Formula  Symmetry  Case  Method  Remark  Result  experimental value
L21 Cu2TiAl  -  V_Al[0], μ_Al at the Al-rich limit  r2SCAN  ends as Cu on Al's site beside a vacancy of Cu  E_f 1.82 eV  -
Zn2BeO3  Imm2, No. 44  hole carriers  HSE06 with spin–orbit coupling  -  maximum power factor per unit relaxation time (PF/τ) at 300 K 9.5 ×10¹⁰ W/(m K² s); maximum power factor per unit relaxation time (PF/τ) at 600 K 25 ×10¹⁰ W/(m K² s); maximum power factor per unit relaxation time (PF/τ) at 900 K 43 ×10¹⁰ W/(m K² s)  -
ZnGa2TeS3  P1, No. 1  -  r2SCAN  signs depend on the cell's orientation  linear EO (Pockels) coefficient r42 0.29 pm/V; linear EO (Pockels) coefficient r32 -0.27 pm/V; linear EO (Pockels) coefficient r13 -0.26 pm/V; linear EO (Pockels) coefficient r21 0.16 pm/V; linear EO (Pockels) coefficient r43 -0.15 pm/V; linear EO (Pockels) coefficient r33 0.14 pm/V  -
TlMgIO6  P312, No. 149  -  r2SCAN  -  m_e* 0.24 mₑ  -
L12 PtNi3  -  -1% (110) biaxial strain  LDA  -  theoretical VBM–CBM gap 0.00 eV  -
Cd4Al6MoO16  I-43m  -  r2SCAN  signs depend on the cell's orientation  r41^ion 0.21 pm/V  -
MgPt3Zn2  Cmmm  -  r2SCAN  -  5d-projected electron count per Pt site in the occupied bands 9.3; DOS-weighted average of E − E_F over occupied Pt 5d states -3.32 eV; 3d-projected electron count per Zn site in the occupied bands 10; DOS-weighted average of E − E_F over occupied Zn 3d states -7.36 eV  -
SrMnGe  P4/nmm, No. 129  -  r2SCAN  -  volume 24.1 Å³/atom  volume 24.24 Å³/atom (diffraction)
Ho3Ni6Si2  Im-3m, No. 229  -  r2SCAN  -  Fermi-level density of states 0.25 per eV per atom  -
Ba4AgSn3O12  Im-3m, No. 229  -  r2SCAN  -  zz component of the Sn electric-field-gradient tensor in its principal axis system 6.31 ×10²¹ V/m²; η_Q(Sn) 0.00  -
Mn3RuGaSb5  Cmmm, No. 65  -  r2SCAN+rVV10  -  crystallographic density D_x 7.14 g/cc; energy above the convex hull of competing phases 199 meV/atom; cohesive energy 3.48 eV per atom; D(E_F) 0.47 per eV per atom  -
CsZn4BiAs2  P4/mmm, No. 123  pressurized to 0.5 GPa  PBEsol  -  D(E) averaged from about 0.2 eV below to about 0.2 eV above E_F 0.161 states/eV per atom  -